With r2SCAN, we obtain for ilmenite-type magnesium metastannate (at T = 600 K) a frequency ω at which the normalized cumulative κ$_{L}$ reaches 50% of 74 cm⁻¹ and a frequency ω at which the normalized cumulative κ$_{L}$ reaches 90% of 239 cm⁻¹.
With r2SCAN+rVV10, we obtain for trigonal Ta$_{2}$C (01$\bar{1}$1)/orthorhombic Te$_{2}$SO$_{7}$ (110) (remark: this method failed a lab check: work of separation) an ideal work of separation of 2.46 J/m^2.
Calculations on Ni2B (P-1) with r2SCAN yield a 3d-projected electron count per Ni site in the occupied bands of 8.8, a Ni 3d-band center vs. E$_{F}$ (occupied states) of -2.21 eV, a 2p-projected electron count per B site in the occupied bands of 2.8 and a B 2p-band center vs. E$_{F}$ (occupied states) of -5.10 eV.
With r2SCAN+rVV10, we obtain for orthorhombic InPO$_{4}$ (011)/tetragonal ZnGeP$_{2}$ (100) an ideal work of separation of 1.09 J/m^2, a shortest distance across the interface of 2.09 Å and a dipole-induced potential shift at the interface of 0.63 eV.
With GFN1-xTB (tight binding), we obtain for rocksalt gallium nitride (remark: without LO-TO splitting) a highest optical phonon frequency at Γ of 106 cm⁻¹. In the lab, GaN (F-43m) shows a highest zone-centre phonon of 552 cm⁻¹.
Calculations on NpI3 (Cmcm) with r2SCAN+rVV10 yield a 6d-projected electron count per Np site in the occupied bands of 1.9, a 5f-projected electron count per Np site in the occupied bands of 4.2, an occupied Np 5f band center relative to the valence band maximum of -0.50 eV, a 5p-projected electron count per I site in the occupied bands of 5.2 and an occupied I 5p band center relative to the valence band maximum of -2.46 eV.
Calculations on CaLa2YSe4 (P2/m) with r2SCAN+rVV10 yield an unscreened free-electron (Drude) plasma energy of 4.20 eV, a minimum unscreened ħω_p over polarizations of 3.99 eV, a lowest plasmon energy ħω_pl of 11.28 eV, a LSPR quality factor −ε′/ε″ (λ = 633 nm) of 0.04, a solar absorptance at zero transmittance of 48 % and a daylight transmission at 10 nm thickness of 74 %.
Calculations on CuMn4S8 (F-43m) with r2SCAN yield a wavelength of the reflectance dip of 510 nm and a reflectivity at the dip of 37 %.
Calculations on zinc tantalate (P4$_{2}$/mnm) with PBEsol yield a lowest ω$_{opt}$(Γ) (< 0 if imaginary) of 33.80 cm⁻¹, a mean electronic dielectric constant ε$_{∞}$ of 5.650, a zero-frequency electronic refractive index (directional average) of 2.377 and a birefringence n$_{∥}$ − n$_{⊥}$ relative to the optic axis of 0.079.
Calculations on Ba2MgSn3 (Cm) with r2SCAN yield a Ba 5d PDOS at E$_{F}$ (states/eV/Ba atom) of 0.11, a Sn 5s PDOS at E$_{F}$ (states/eV/Sn atom) of 0.020 and a Sn 5p PDOS at E$_{F}$ (states/eV/Sn atom) of 0.087.
Calculations on MgNbRuIn (F-43m) with r2SCAN yield a stiffness coefficient c$_{11}$ of 190 GPa, a stiffness coefficient c$_{12}$ of 134 GPa and a stiffness coefficient c$_{44}$ of 73.7 GPa.
Calculations on LiAg$_{2}$Sc$_{3}$O$_{6}$ (C2/m) with r2SCAN yield a static relative permittivity of 13.3.
With r2SCAN, we obtain for Sr$_{3}$Pd$_{3}$Zn (Cmcm) a d$_{NN}$(Pd–Zn) of 2.61 Å, a closest Pd–Pd contact distance of 2.83 Å and a d$_{NN}$(Sr–Pd) of 3.09 Å.
Calculations on YIr$_{4}$Ge$_{6}$ (I$\bar{4}$2m) with r2SCAN yield a wavelength of the reflectance dip of 430 nm and a reflectivity at the dip of 43 %.
With r2SCAN, we obtain for HfNbBi (C2/m) a N(E$_{F}$) including spin-orbit coupling of 0.70 per eV per atom.
Calculations on CuAuSi$_{2}$ (P2/m) with r2SCAN yield a stiffness coefficient c$_{46}$ of 19.2 GPa.
With r2SCAN with HSE06 band edges, we obtain for a Sc self-interstitial in Y$_{3}$ScO$_{6}$ (Cmc2$_{1}$) (remark: further charges may be stable) a zero-phonon line for hole capture in charge state +2 of 3.66 eV, a relaxation energy for hole capture in charge state +2 of 0.92 eV, an average phonon energy ⟨ħω⟩ for hole trapping at a defect of charge +2 of 64 meV, a Huang–Rhys factor S (lower bound, hole capture, q = +2) of 14.3 and a luminescence band maximum for radiative capture of a hole by the defect with charge +2 of 2.74 eV.
With r2SCAN+rVV10, we obtain for HgGaSeCl (P3m1) a m$_{e}$* (∥ ab) of 0.18 m0 and an effective mass of electrons along the crystallographic c axis of 0.34 m0.
With r2SCAN+D3(BJ), we obtain for GeSnS$_{3}$Te (P3m1) a lowest ω$_{opt}$(Γ) (< 0 if imaginary) of 26.60 cm⁻¹.
With r2SCAN+U, we obtain for CaVSi2O6 (C2/c) an average on-site IFC (Ca) of 125 N/m, an average on-site IFC (V) of 246 N/m, an average on-site IFC (Si) of 730 N/m and an average on-site IFC (O) of 322 N/m.
Calculations on Cu$_{5}$Zn$_{2}$Ga (I4/mmm) with r2SCAN yield a B$_{0}$ of 141 GPa.
With r2SCAN, we obtain for Ba6PtRu2O12Cl2 (P-3m1) a d$_{NN}$(Ru–O) of 1.87 Å, a d$_{NN}$(Pt–O) of 2.02 Å, a d$_{NN}$(Ba–O) of 2.54 Å and a d$_{NN}$(Ba–Cl) of 3.16 Å.
Calculations on rhombohedral RbSmS$_{2}$ (10$\bar{1}$4) covered by TaN (10$\bar{1}$0) (P$\bar{6}$m2) with r2SCAN+rVV10 with HSE06 band edges (remark: this method failed a lab check: a barrier's change between two metals on one substrate; 4f levels left out) yield a Schottky barrier height for electrons of 1.47 eV and a Schottky barrier height for holes of 1.62 eV.
With r2SCAN, we obtain for the (0001) facet of χ-WCo$_{3}$ (outermost layer WCo$_{3}$, subsurface WCo$_{3}$) a surface energy of 2.81 J/m^2.
Calculations on HfTa$_{6}$Mo$_{2}$ (C2/m) with PBEsol yield a DOS near E$_{F}$ (about ±0.2 eV) of 1.014 states/eV per atom, a G$_{H}$ of 72.01 GPa, a Hill Young's modulus E$_{H}$ of 193.2 GPa, a Poisson's ratio (Voigt–Reuss–Hill average) of 0.341, a polycrystalline longitudinal elastic wave velocity v$_{l}$ of 4.406 km/s and a transverse wave speed c$_{T}$ in a polycrystalline solid of 2.162 km/s.
Calculations on an antimony dopant on a tin site in Ag2HgSnTe3S (#8) with r2SCAN+rVV10 with HSE06 band edges yield an emission FWHM at room temperature for hole capture in charge state 0 of 0.19 eV.
Calculations on rubidium indium molybdate (P$\bar{3}$m1) with r2SCAN yield a hull distance of 7 meV per atom, a crystal binding energy relative to isolated atoms of 5.23 eV/atom and a volumetric mass density of 3.83 g/cc.
Calculations on MnNi$_{5}$Al$_{4}$ (P4/mmm) with r2SCAN yield a d ln M/d ln V of 0.57 and a bulk modulus of elasticity of 170 GPa.
Calculations on Ni$_{5}$PtZn$_{2}$ (Cmmm) with r2SCAN+SOC yield a spin-only magnetisation of 0.35 T.
With PBEsol, we obtain for chalcopyrite beryllium silicon nitride (I$\bar{4}$2d) a volume of 8.3 Å^3/atom. Experiment gives BeSiN2 (Pna21) a volume of 8.36 Å³/atom (diffraction).
With HSE06+D3, we obtain for a freestanding sheet of Bi$_{2}$OS$_{2}$ (C2/m) (2-layer slab) an energy of cleavage of 0.35 J/m^2.
With LDA, we obtain for CrAsSiO (Pmmn) (two-up, two-down spin sequence) a net magnetization of 0.00 μB/atom.